First-principles data

Formula & Symmetry & System & Functional & Remark & Result & observed \\
\hline
PtAsS$_{4}$ & #12 & - & r2SCAN+rVV10 & - & highest phonon frequency 352 cm-1; mean phonon frequency 222 cm-1; Debye temperature of the mean phonon frequency 425 K; widest phonon gap 0 cm-1; zero point energy 41.2 meV/atom; isochoric specific heat at 298 K 0.338 J/(g K) & - \\
VIrGe & #216 & - & DFT (r2SCAN) & - & largest shear thickness coupling k2 2.1 %; largest clamped film e31f 0.91 C/m²; largest harvesting figure 2.4 GPa & - \\
LaTa$_{3}$O$_{9}$ & #12 & point defect Mg$_\text{La}$, optimal growth conditions for forming the defect & r2SCAN with HSE06 band edges & further charges may be stable & formation energy with Fermi level in mid gap 1.86 eV & - \\
YV2Ge2 & I4/mmm & - & DFT (r2SCAN) & - & volume 17 Å³/atom & - \\
alpha-hexacelsian (barium aluminum silicate) & - & free holes & HSE06 with spin–orbit coupling & The holes are so heavy that they may hop rather than move in bands, which the calculation assumes & highest power factor over relaxation time (300 K) 14 ×10¹⁰ W/(m K² s); highest power factor over relaxation time (600 K) 15 ×10¹⁰ W/(m K² s); highest power factor over relaxation time (900 K) 15 ×10¹⁰ W/(m K² s) & - \\
Pb$_{2}$CdO$_{2}$ICl & #8 & - & r2SCAN+rVV10 & - & hole density of states mass 1.7 m_e; effective density of valence states at 300 K 5.6e+19 per cm³; distance to the next valence band 0.20 eV & - \\
Pd3Al & Fm-3m & - & MVS & - & density of states within about 0.2 eV of the Fermi level 0.341 states/eV per atom; mean Fermi velocity 6.889 10⁵ m/s & - \\
Ti$_{2}$Zn$_{17}$ & #166 & - & DFT (r2SCAN) & - & field gradient Vzz (Ti) 1.30 ×10²¹ V/m²; field gradient's asymmetry (Ti) 0.00; quadrupole coupling size (Ti) 7.75 MHz; highest NQR line (Ti) 1.66 MHz & - \\
BaVO$_{2}$(PO$_{4}$) & #14 & free holes & r2SCAN with spin–orbit coupling & - & Seebeck coefficient at 300 K (doping 1e+18 per cm³) 656 μV/K; Seebeck coefficient at 300 K (doping 1e+19 per cm³) 458 μV/K; Seebeck coefficient at 300 K (doping 1e+20 per cm³) 263 μV/K; Seebeck coefficient at 300 K (doping 1e+21 per cm³) 90 μV/K & - \\
VSeS & #6 & collinear AFM, moments changing sign from one (010) plane to the next & r2SCAN+D3(BJ) & doubtful: it includes the strain energy of another functional's geometry & energy relative to the ferromagnetic start 62.69 meV per V atom & - \\
ordered Sn$_{0.5}$Ge$_{0.5}$O$_{2}$ & #109 & conduction-band electrons & HSE06 with spin–orbit coupling & - & Seebeck coefficient at 900 K (doping 1e+18 per cm³) -458 μV/K; Seebeck coefficient at 900 K (doping 1e+19 per cm³) -264 μV/K; Seebeck coefficient at 900 K (doping 1e+20 per cm³) -101 μV/K & - \\
celestine (SrSO4) & Pnma & F on O's site, site 4c at 0.2 0.25 0.54 & DD-RSH-CAM & - & transition level above valence band (+1/-1) 5.45 eV; transition level below conduction band (+1/-1) 5.23 eV & - \\
VW & Pm-3m & - & DFT (r2SCAN) & - & volume 14 Å³/atom & - \\
Sr2ZrSnO6 & C2/m & - & DFT (PBEsol) & - & elastic Debye temperature 507.6 K & - \\
Ag$_{2}$SnS$_{2}$Se & #36 & - & PET-OMat-S (machine-learned potential) & - & shear modulus (Hill average) 13.04 GPa; Young's modulus (Hill average) 35.70 GPa; Poisson's ratio (Hill average) 0.369; longitudinal speed of sound in a polycrystal 3.525 km/s; transverse speed of sound in a polycrystal 1.608 km/s; elastic Debye temperature 181.7 K & - \\
Pd$_{6}$ZnAl & #123 & - & DFT (r2SCAN) & - & reflectance (450 nm) 62 %; reflectance (550 nm) 66 %; reflectance (633 nm) 61 %; reflectance (650 nm) 60 % & - \\
SrMg2Sn2 & P21/m & - & DFT (r2SCAN) & - & absorption of a small sphere in water (400 to 700 nm) 9.6 μm²/μm³; absorption of a small sphere in water (700 to 1350 nm) 4.9 μm²/μm³ & - \\
CdBeS$_{2}$ & #33 & - & DFT (PBEsol) & - & formation energy -0.8 eV/atom & - \\
ordered LiMg$_{0.5}$Cd$_{0.5}$P & #115 & - & at 0 K, r2SCAN & - & largest clamped Pockels coefficient r 4.35 pm/V; clamped n³r in the best direction 88.3 pm/V; largest clamped n³r over the permittivity along the field 6.73 pm/V & - \\
BaCuSeF & #129 & point defect Mg$_\text{Cu}$ & r2SCAN with HSE06 band edges & - & zero phonon line (hole capture at charge -1) 2.20 eV; relaxation energy (hole capture at charge -1) 0.69 eV; mean phonon energy (hole capture at charge -1) 19 meV; lower bound on the Huang Rhys factor (hole capture at charge -1) 36.4; classical barrier to nonradiative capture (hole capture at charge -1) 0.83 eV; emission peak if radiative (hole capture at charge -1) 1.51 eV & - \\
Sr2CuZn2 & C2/m & - & DFT (r2SCAN) & - & mean Bader charge (Sr) 1.29 e; mean Bader charge (Cu) -0.86 e; mean Bader charge (Zn) -0.86 e & - \\
Cs$_{3}$PS$_{3}$ & #160 & - & SevenNet-l3i5 (machine-learned potential) & - & bulk modulus 15 GPa & - \\
C14H17ClO3S & P21 & - & r2SCAN+rVV10 & - & mean Bader charge (C) 0.17 e; mean Bader charge (H) 0.09 e; mean Bader charge (O) -1.19 e; mean Bader charge (S) 0.04 e; mean Bader charge (Cl) -0.32 e & - \\
bismuth monophosphide & #12 & - & r2SCAN+rVV10 & - & mean Bader basin volume (Bi) 31.9 Å³; mean Bader basin volume (P) 22.3 Å³ & - \\
Sr$_{2}$Pd$_{6}$As$_{3}$ & #189 & - & DFT (r2SCAN) & - & phonon energy below which half of the resistivity at 77 K lies 10 meV & - \\
SrZnB2O5 & C2 & - & DFT (r2SCAN) & - & vibrational free energy (50 K) 95 meV/atom; vibrational free energy (100 K) 94 meV/atom; vibrational free energy (200 K) 84 meV/atom; vibrational free energy (298 K) 68 meV/atom; vibrational free energy (600 K) -11 meV/atom; vibrational free energy (1000 K) -166 meV/atom & - \\
SrZnO2 & R-3m & (11-20) surface, 3.8 Å film & DFT (r2SCAN) & - & calculated smallest direct gap 3.401 eV & SrZnO2 (Pnma): band gap 3.95 eV (nanostructure, optical absorption edge) \\
Ba$_{3}$(CN$_{2}$)$_{2}$ & #71 & - & DFT (r2SCAN) & - & plasmonic quality −ε1/ε2 at 633 nm 0.22; sunlight absorbed by an opaque piece 61 %; daylight through a 10 nm film 65 %; width of hyperbolic range 0.41 eV; mean interband ε2 from 800 to 2500 nm 12 & - \\
cristobalite-like germanium(IV) selenide & #122 & temp. 600 K & r2SCAN+rVV10 & - & cubic forces at classical thermal displacements percent of harmonic 24; four phonon percent of heat carrying phonons scattering 20; tunnelling percent of conductivity 6 & - \\
rock-salt radium sulphide & - & - & DFT (r2SCAN) & - & density 5.90 g/cm³; energy above competing phases -314 meV/atom; cohesive energy 4.48 eV/atom & density 6.03 g/cm³ \\
amorphous ZrO2 & - & Ge on Zr's site, mean over sites & hybrid DFT (HSE06) & this method failed its lab check; a learned potential made the glass & transition level above valence band (0/-1) 4.40 eV; transition level below conduction band (0/-1) 0.81 eV; transition level above valence band (-1/-2) 2.81 eV; transition level below conduction band (-1/-2) 2.40 eV; transition level above valence band (0/-2) 3.60 eV; transition level below conduction band (0/-2) 1.61 eV & - \\
thulium pentaphosphide & #11 & (10-1) facet, terminated by 2 P over TmP$_{2}$ & DFT (r2SCAN) & - & outer atoms move out from slab middle (P) -0.47 Å & - \\